First-principles data

Compound & Space group & Case & Method & Result & measured \\
\hline
platinum trifluoride & R-3c & - & DFT-r2SCAN & density of states within about 0.4 eV of the Fermi energy 0.498 states/eV per atom & - \\
K2Mo3As3 & P-6m2 & neutral Mo interstitial, 32-atom cell & GAM & density of states within about 0.4 eV of the Fermi energy 0.481 states/eV per atom & - \\
VMoNi8 & P4/m & - & DFT (LDA) & density of states within about 0.4 eV of the Fermi energy 1.211 states/eV per atom & - \\
HfPt2Ni & P4/mmm & Au replacing Ni (Au(Ni)), 25% Au-doped & r2SCAN+rVV10 & density of states within about 0.4 eV of the Fermi energy 0.459 states/eV per atom & - \\
Ba2Au & I4_1/amd & Ni replacing Au (Ni(Au)), 1 of 8 replaced & DFT-r2SCAN & density of states within about 0.4 eV of the Fermi energy 0.832 states/eV per atom & - \\
Ba3Pt7Ga2 & C2/m & - & DFT-r2SCAN & density of states within about 0.4 eV of the Fermi energy 0.364 states/eV per atom & - \\
CrPt & Pmma & - & WC & density of states within about 0.4 eV of the Fermi energy 1.075 states/eV per atom; maximum site-projected spin moment 2.213 μ_B & CrPt (P4/mmm): ordered moment 2.24 μB (for Cr, neutron diffraction) \\
Ti2MnSe6 & C2/m & - & DFT-HSE06 & density of states within about 0.4 eV of the Fermi energy 0.161 states/eV per atom; degree of spin polarisation around EF 65.81 %; maximum site-projected spin moment 3.674 μ_B & - \\
Fe14CoCd & Cmmm & under biaxial strain of +2.4% in the (001) plane & mBEEF & density of states within about 0.4 eV of the Fermi energy 0.722 states/eV per atom; degree of spin polarisation around EF -60.00 %; maximum site-projected spin moment 2.793 μ_B & - \\
MoPd6Zn & P4/mmm & neutral Mo-on-Zn antisite defect (Mo(Zn)), 32-atom supercell & HSE12 & density of states within about 0.4 eV of the Fermi energy 0.431 states/eV per atom & - \\
HfZr2Pt3Ni3Zn3 & Imm2 & - & DFT-PBEsol & density of states within about 0.4 eV of the Fermi energy 0.632 states/eV per atom; highest Gamma-point phonon wavenumber of the calculated cell 215.7 1/cm & - \\
La4IrPdTe2 & P2/m & neutral La vacancy (V(La)) (next to 1 Ir, 2 Pd and 3 Te), 32-atom supercell & vdW-DF2 & density of states within about 0.4 eV of the Fermi energy 0.641 states/eV per atom & - \\
Sr2Pd4Ga3Al & P-4m2 & neutral Sr vacancy (V(Sr)), 40-atom supercell & DFT-PBEsol & density of states within about 0.4 eV of the Fermi energy 0.517 states/eV per atom & - \\
Ti2Rh & I4/mmm & - & DFT-r2SCAN & density of states within about 0.4 eV of the Fermi energy 0.567 states/eV per atom & - \\
L12 TaCo3 & Pm-3m & Sn substituting for Co, 1 in 24 & DFT-PBEsol & density of states within about 0.4 eV of the Fermi energy 0.976 states/eV per atom & - \\
ScRh2NiC & P4/mmm & - & OFR2 & density of states within about 0.4 eV of the Fermi energy 0.620 states/eV per atom & - \\
TiMo2TaS8 & P-6m2 & Re substituting for Mo, 1 in 6 & r2SCAN+rVV10 & density of states within about 0.4 eV of the Fermi energy 0.367 states/eV per atom; degree of spin polarisation around EF -8.97 %; maximum site-projected spin moment 0.159 μ_B & - \\
Sc2HfPd3Ge3 & Amm2 & neutral Sc-on-Pd antisite defect (Sc(Pd)) (4-fold site), 36-atom supercell & BLYP & density of states within about 0.4 eV of the Fermi energy 0.534 states/eV per atom & - \\
Sr2Mg2SiSn & P2_1/m & same cell size and shape as Sr2Mg2SiGe & vdW-DF-cx & density of states within about 0.4 eV of the Fermi energy 0.204 states/eV per atom & - \\
Ga2NAs & Pm & neutral As vacancy (V(As)) (site 3 of 3), 24-atom supercell & DFT-HSE06 & density of states within about 0.4 eV of the Fermi energy 0.112 states/eV per atom & - \\
V3Mo3Si2 & R32 & Sb replacing Si (Sb(Si)), 1 of 8 replaced & DFT-HSE06 & density of states within about 0.4 eV of the Fermi energy 0.338 states/eV per atom & - \\
Hf2SeS & P-3m1 & - & SOGGA & density of states within about 0.4 eV of the Fermi energy 0.347 states/eV per atom & - \\
CaPdZn11 & P-1 & neutral Zn vacancy (V(Zn)) (site 6 of 7), 26-atom supercell & DFT-r2SCAN & density of states within about 0.4 eV of the Fermi energy 0.317 states/eV per atom & - \\
Np3Se4 & I-43d & - & DFT-PBEsol & density of states within about 0.4 eV of the Fermi energy 2.574 states/eV per atom; degree of spin polarisation around EF 95.74 %; maximum site-projected spin moment 3.766 μ_B & - \\